{"formula": "Ga2S3 (Cc, 20 atoms per cell, 294 K, diffraction)", "source": "experimental", "cell volume V [Å³]": 426.7}
{"formula": "Ga7Pd3 (Im-3m, 40 atoms per cell)", "source": "experimental", "cell volume V [Å³]": 674.9}
{"formula": "MnC6O6N2H6 (P-1, 21 atoms per cell, 293 K, diffraction)", "source": "experimental", "cell volume V [Å³]": 210.8}
{"formula": "C16H20NiO10 (P-1, Z = 1, 293 K, diffraction)", "source": "experimental", "cell volume V [Å³]": 419.4}